Calculated properties

HSE predicts that GdAlO3 (Imma) has a computed band gap of 5.85 eV. As measured, GdAlO3 (Pnma) has an optical gap of 7.08 eV (host exciton energy).

GGA-PBEsol gives cubic GeSi7 (P-43m) a computed band gap of 0.28 eV.

HISS predicts that chalcopyrite Sb2SnZn has a computed band gap of 0.91 eV. In experiments on Sb2SnZn (I-42d), the band gap is 0.4 eV (chalcopyrite).

HSE gives monoclinic F5NaPt (C2/c) a computed band gap of 2.48 eV.